orthorhombic TiSnO4 (Cmmm, No. 65) | the RPA on formation and cohesion (on r²SCAN's orbitals) | cohesive energy in the random-phase approximation: 5.50 eV per atom
rhombohedral La7CuBr12 (R-3, No. 148) | r²SCAN+rVV10 | Br 4p orbital occupancy per atom: 5.3 | barycentre of the filled part of the Br 4p band referenced to the Fermi energy: -5.08 eV
orthorhombic Rb3MoF8 (Cmc21, No. 36) | r²SCAN+U | volume: 17.2 Å³ per atom
monoclinic Ni2FeS2 (C2, No. 5) | r2SCAN | formation energy: -0.36 eV per atom
triclinic Ag2CuPO4 (P1, No. 1) | HSE06 | lattice parameter a: 4.939 angstrom | lattice constant b: 4.923 angstrom | unit-cell parameter c: 5.481 angstrom | crystal density: 5.846 g/cm³ | average nearest-neighbor distance ⟨d_NN⟩: 1.782 angstrom | shortest center-to-vertex distance in the Ag coordination polyhedron: 2.323 angstrom
orthorhombic CsPbBr3 (Pnma), -1.5% biaxial strain in the (010) plane | PBEsol | directional harmonic mean hole mass ⟨1/m_h*⟩⁻¹: 1.309 m_0 | strain energy: 1.299 meV atom⁻¹ | average in-plane stress (tensile positive): -0.356 GPa; vs expt.: unstrained CsPbBr3 (Pnma): hole mass 0.26 m_e (angle-resolved photoelectron spectroscopy)
orthorhombic Rb3H2(BH4) (Cmc21, No. 36) | r2SCAN | distance to the convex hull: 26 meV atom⁻¹ | cohesion energy: 2.59 eV per atom | crystal density: 2.32 g/cm³
monoclinic Pd8CuBi2 (C2/m, No. 12) | r2SCAN | ε″ (interband, 3 eV): 10 | ε″ (interband, 5 eV): 6.7
monoclinic TiV3O8 (Cc, No. 9) | r²SCAN+U and HSE06 | maximum squared thickness-shear coupling factor: 0.7 % | largest thin-film piezoelectric coefficient e_31,f: 0.51 C/m2 | largest piezoelectric energy harvesting (PEH) figure of merit: 1.5 GPa
tetragonal Ni5Pd (P4/mmm, No. 123) | PBEsol | stiffness matrix element C13: 185.0 GPa | stiffness matrix element C33: 284.6 GPa | stiffness matrix element C44: 136.3 GPa | max. atomic spin moment m_s: 0.697 Bohr magnetons | ν_VRH: 0.310 | polycrystalline longitudinal elastic wave velocity v_l: 5.955 km/s
tetragonal Sr2Rh3AuBi4 (P-4m2, No. 115) | r²SCAN+rVV10 | crystal density: 10.2 g/cm³
orthorhombic CaAg2SiS4 (I222, No. 23) | r2SCAN | electron Fröhlich coupling constant: 1.30 | binding energy of the electron polaron: 34 meV | m*_pol (electron): 0.37 m_0 | Fröhlich α (holes): 1.54 | polaronic binding energy of a hole: 40 meV | hole polaron effective mass: 0.55 m_0